{"formula": "GeC", "sg": "R-3m, rhombohedral", "xc": "DFT (LDA)", "theoretical minimum direct band gap [eV]": 1.797}
{"formula": "4H-SiC", "sg": "P63mc, hexagonal", "case": "+1% uniaxial strain along [0001], other dimensions held", "measured": "unstrained SiC (3C, F-43m): smallest direct gap = 6.0 eV (298 K)", "xc": "DFT-r2SCAN", "theoretical minimum direct band gap [eV]": 3.750}
{"formula": "RbO3Cl", "sg": "R3m, rhombohedral", "xc": "GW (G0W0@PBE)", "theoretical minimum direct band gap [eV]": 8.681}
{"formula": "Na4H3F", "sg": "Pm-3m, cubic", "case": "+0.5% uniaxial strain along [110]", "xc": "HSE06@PBE", "theoretical minimum direct band gap [eV]": 5.888}
{"formula": "BiBr3", "case": "sheet", "xc": "DFT-HSE06", "theoretical minimum direct band gap [eV]": 3.914}
{"formula": "phase III KNO3", "case": "at 4 GPa", "xc": "HSE06@PBE", "theoretical minimum direct band gap [eV]": 5.136}
{"formula": "NaMgBi", "sg": "P4/nmm", "xc": "PBE0", "theoretical minimum direct band gap [eV]": 1.374}
{"formula": "c-BN", "measured": "BN (hexagonal (layered), P63/mmc): smallest direct gap = 6.42 eV (film, 300 K, photocurrent excitation spectroscopy)", "xc": "DFT-PBE", "theoretical minimum direct band gap [eV]": 8.786}
{"formula": "InAlN2", "sg": "R-3m", "case": "-1% biaxial strain in the (0001) plane", "measured": "Al0.5In0.5N (alloy, wurtzite, P63mc): optical gap = 2.56 eV (film, sputtered on sapphire, degenerate n-type 10^20-10^21 cm-3, Burstein-Moss shifted)", "xc": "LAK", "theoretical minimum direct band gap [eV]": 3.295}
{"formula": "fluorite CdF2", "sg": "Fm-3m, cubic", "measured": "smallest direct gap = 8.4 eV", "xc": "PBE+D3(BJ)", "theoretical minimum direct band gap [eV]": 3.454}
{"formula": "RbScS2", "sg": "R-3m", "xc": "DFT-HSE06", "theoretical minimum direct band gap [eV]": 3.728}
{"formula": "CdZnSe2", "sg": "P-4m2", "measured": "CdZnSe2 (alloy, F-43m): band gap = 2.1 eV (experimental value quoted from Adachi's 2009 compilation)", "xc": "DFT-PBE", "theoretical minimum direct band gap [eV]": 0.710}
{"formula": "half-Heusler BiCoZr", "xc": "GW (G0W0@PBE)", "theoretical minimum direct band gap [eV]": 1.789}
{"formula": "BeLiSb", "sg": "P4/nmm, tetragonal", "xc": "HSE06@PBE", "theoretical minimum direct band gap [eV]": 1.313}
{"formula": "dolomite MgCaC2O6", "xc": "PBE+D3", "theoretical minimum direct band gap [eV]": 5.511}
{"formula": "double perovskite YNaCs2Br6", "xc": "HSE06@PBE", "theoretical minimum direct band gap [eV]": 5.624}
{"formula": "ordered In0.5Ga0.25Al0.25P", "sg": "P-4m2, tetragonal", "xc": "DFT (LDA)", "theoretical minimum direct band gap [eV]": 1.295}
{"formula": "B1 RbBr", "case": "at 1.5 GPa", "measured": "RbBr (rocksalt, Fm-3m) at ambient pressure: band gap = 7.4 eV", "xc": "PW91", "theoretical minimum direct band gap [eV]": 4.605}
{"formula": "InP", "measured": "band gap = 1.35 eV (cubic (-43m))", "xc": "r2SCANh", "theoretical minimum direct band gap [eV]": 1.601}
{"formula": "rock-salt SrSe", "sg": "Fm-3m, cubic", "measured": "smallest direct gap = 4.47 eV (single crystal, optical spectra)", "xc": "DFT-r2SCAN", "theoretical minimum direct band gap [eV]": 3.237}
{"formula": "normal spinel In2MgS4", "xc": "HSE06@PBE", "theoretical minimum direct band gap [eV]": 2.702}
{"formula": "SiSn", "sg": "P-6m2", "xc": "DFT-PBEsol", "remark": "doubtful: the gap is so narrow that the bands may be crossed or inverted", "theoretical minimum direct band gap [eV]": 0.100}
{"formula": "SnZnBr6", "sg": "R3, rhombohedral", "case": "two-dimensional structure, 1 layer", "xc": "HSE06@PBE", "theoretical minimum direct band gap [eV]": 3.111}
{"formula": "InScLaN3", "sg": "I4mm, tetragonal", "case": "on the lattice of YScInN3", "xc": "optB88-vdW", "theoretical minimum direct band gap [eV]": 0.330}